Calculated properties

perovskite KZnF3 [Pm-3m] by GGA-PBEsol => volume 13.4 Å³/atom; vs measured: volume 13.29 Å³/atom (diffraction)
Sc4Ni3Al4Si4 [I4/mmm] by GGA-PBE => volume 16.2 Å³/atom
RbNaBr$_{2}$ [R$\bar{3}$m, rhombohedral] by r²SCAN => volume 33.3 Å³/atom
LaFe$_{3}$Co$_{2}$ [P6/mmm, hexagonal] by GGA-PBE => volume 15.3 Å³/atom